With HSE06, we obtain for chalcopyrite-type CuPN<sub>2</sub> (ε<sub>biax</sub> = +2.4% in the (001) plane) a lattice constant a of 4.590 Å, a lattice constant c of 7.435 Å, a density of 5.195 g/cm³, a mean distance to the nearest neighbour of 1.772 Å, a shortest distance from Cu to its first shell of neighbours of 2.161 Å and a longest distance from Cu to its first shell of neighbours of 2.161 Å. When unstrained CuPN2 (I-42d) is measured, a = 4.503, c = 7.616 Å (powder X-ray diffraction). With HSE06+D3, we obtain for In2Al2STe3 (P3m1) a lattice constant a of 4.085 Å, a lattice constant c of 17.50 Å, a density of 4.587 g/cm³, a mean distance to the nearest neighbour of 2.647 Å, a shortest distance from S to its first shell of neighbours of 2.574 Å and a longest distance from S to its first shell of neighbours of 2.574 Å. Calculations on Hg-site Tl in Cu<sub>2</sub>HgGeSe<sub>2</sub>Te<sub>2</sub> (C2, no. 5) (1-in-4 replacement) with r2SCAN yield a lattice constant a of 12.87 Å, a lattice constant b of 6.046 Å, a lattice constant c of 6.037 Å, a mean distance from the doped site to its 4 nearest neighbours of 2.918 Å and a change in volume per atom of 1.347 %. Calculations on Ta<sub>2</sub>Sn<sub>3</sub>S<sub>3</sub>Se<sub>7</sub> (P3m1, no. 156) with r2SCAN+rVV10 yield a lattice constant a of 3.659 Å, a lattice constant c of 30.77 Å, a density of 6.363 g/cm³ and a mean distance to the nearest neighbour of 2.621 Å. Calculations on LaPd<sub>2</sub>Al (R-3m, no. 166) with r2SCAN yield a lattice constant a of 4.385 Å, a lattice constant c of 15.07 Å, a density of 7.520 g/cm³ and a mean distance to the nearest neighbour of 2.736 Å. Calculations on shcherbinaite (V<sub>2</sub>O<sub>5</sub>) with r2SCAN yield a lattice constant a of 3.541 Å, a density of 3.386 g/cm³, a mean distance to the nearest neighbour of 1.687 Å and a longest distance from O to its first shell of neighbours of 2.028 Å. In the lab, it shows a = 11.512, b = 4.371, c = 3.564 Å (alpha, orthorhombic layered, Pmnm setting, X-ray diffraction, on the paper's own axes) and a density of 3.35 g/cm³ (orthorhombic, theoretical density). With HSE06, we obtain for O-site P (site 6 of 6) in Ca<sub>2</sub>LaNbO<sub>6</sub> (Pc, no. 7) (1-in-24 replacement) a lattice constant a of 5.653 Å, a lattice constant b of 6.021 Å, a lattice constant c of 9.978 Å, a mean distance from the doped site to its nearest neighbour of 2.462 Å and a change in volume per atom of 3.354 %. Calculations on Hg4Zn3Se2Te5 (Cm) with r2SCAN yield a lattice constant a of 7.652 Å, a lattice constant b of 4.417 Å and a lattice constant c of 25.59 Å. With r2SCAN, we obtain for V<sub>8</sub>Cr (I4/mmm, no. 139) a lattice constant a of 8.903 Å, a lattice constant c of 2.955 Å, a density of 6.515 g/cm³, a mean distance to the nearest neighbour of 2.538 Å and a shortest distance between two atoms of 2.522 Å. With PBEsol, we obtain for Sc<sub>3</sub>CoCu<sub>2</sub> (P2/m, no. 10) a lattice constant a of 4.520 Å, a lattice constant b of 3.134 Å, a lattice constant c of 7.083 Å, a density of 5.599 g/cm³, a mean distance to the nearest neighbour of 2.695 Å and a mean distance from Co to its 8 nearest neighbours of 2.701 Å. With PBE, we obtain for CsCl-type YMg a lattice constant a of 3.803 Å. Measurements on it find a = 3.797 Å (diffraction). With HSE06, we obtain for K<sub>2</sub>LiBO<sub>3</sub> (P1, no. 1) a lattice constant a of 8.724 Å, a lattice constant b of 6.102 Å and a lattice constant c of 7.377 Å. With r2SCAN, we obtain for Cr-site W in CrN (I4/m, no. 87) (1-in-12 replacement) a lattice constant a of 7.585 Å, a mean distance from the doped site to its 4 nearest neighbours of 1.978 Å and a change in volume per atom of 1.591 %. With r2SCAN, we obtain for Pt<sub>2</sub>NiSi<sub>3</sub> (R3m, no. 160) a lattice constant a of 3.778 Å, a lattice constant c of 22.35 Å, a density of 9.612 g/cm³, a mean distance to the nearest neighbour of 2.365 Å, a shortest distance from Pt to its first shell of neighbours of 2.342 Å and a longest distance from Pt to its first shell of neighbours of 2.697 Å. Calculations on Pt<sub>5</sub>Cu (P4/mmm, no. 123) with r2SCAN yield a lattice constant a of 2.764 Å, a lattice constant c of 11.53 Å, a density of 19.59 g/cm³ and a mean distance to the nearest neighbour of 2.702 Å. With HSE06, we obtain for Na<sub>5</sub>H<sub>4</sub>F (R-3m, no. 166) a lattice constant a of 3.370 Å, a lattice constant c of 41.31 Å, a density of 1.691 g/cm³, a mean distance to the nearest neighbour of 2.380 Å, a shortest distance from H to its first shell of neighbours of 2.390 Å and a longest distance from H to its first shell of neighbours of 2.392 Å. With r2SCAN, we obtain for Ni<sub>3</sub>Cu<sub>5</sub> (P4mm, no. 99) (uniaxially strained by +1% along [110]) a lattice constant a of 3.546 Å, a lattice constant c of 7.042 Å, a density of 9.263 g/cm³, a mean distance to the nearest neighbour of 2.476 Å, a shortest distance from Ni to its first shell of neighbours of 2.456 Å and a longest distance from Ni to its first shell of neighbours of 2.519 Å. With r2SCAN, we obtain for Ir-site Rh (4-fold site) in BaIr<sub>2</sub>Sn<sub>2</sub> (Cmme, no. 67) (1-in-12 replacement) a lattice constant a of 6.507 Å, a lattice constant b of 6.521 Å, a lattice constant c of 10.97 Å, a mean distance from the doped site to its 4 nearest neighbours of 2.671 Å and a change in volume per atom of 0.064 %. With r2SCAN, we obtain for Sr2AgZn (P4/mmm) a lattice constant a of 3.904 Å and a lattice constant c of 7.713 Å. With r2SCANh, we obtain for CsErZnSe<sub>3</sub> (Cmcm, no. 63) a lattice constant a of 4.122 Å, a lattice constant b of 16.063 Å and a lattice constant c of 10.870 Å. As measured, it has a = 4.117, b = 15.816, c = 10.857 Å (153 K, diffraction, on the paper's own axes). With r2SCAN, we obtain for Ni<sub>2</sub>AuGa (P4/mmm, no. 123) (ε<sub>biax</sub> = +2.4% in the (001) plane) a lattice constant a of 3.895 Å, a lattice constant c of 3.458 Å, a density of 12.16 g/cm³, a mean distance to the nearest neighbour of 2.604 Å, a shortest distance from Ga to its first shell of neighbours of 2.604 Å and a longest distance from Ga to its first shell of neighbours of 2.754 Å. Calculations on Sc<sub>2</sub>MnAuC (P4/mmm, no. 123) (under 6 GPa) with r2SCAN (remark: not the ground state) yield a lattice constant a of 4.465 Å, a lattice constant c of 3.867 Å, a density of 7.620 g/cm³, a mean distance to the nearest neighbour of 2.257 Å, a shortest distance from C to its first shell of neighbours of 1.934 Å and a longest distance from C to its first shell of neighbours of 1.934 Å. Calculations on RbCl<sub>2</sub> (I4/mmm, no. 139) (ε<sub>biax</sub> = +3% in the (110) plane) with HSE06 yield a lattice constant a of 4.690 Å, a lattice constant c of 22.33 Å, a density of 2.116 g/cm³, a mean distance to the nearest neighbour of 2.765 Å, a shortest distance from Cl to its first shell of neighbours of 2.036 Å and a longest distance from Cl to its first shell of neighbours of 2.992 Å. Calculations on Ag<sub>3</sub>NbS<sub>2</sub>TeSe (Cm, no. 8) (ε<sub>biax</sub> = -2% in the (001) plane) with r2SCAN yield a lattice constant a of 8.245 Å, a lattice constant b of 8.857 Å, a lattice constant c of 6.222 Å, a density of 5.031 g/cm³, a mean distance to the nearest neighbour of 2.466 Å and a shortest distance from Te to its first shell of neighbours of 2.731 Å.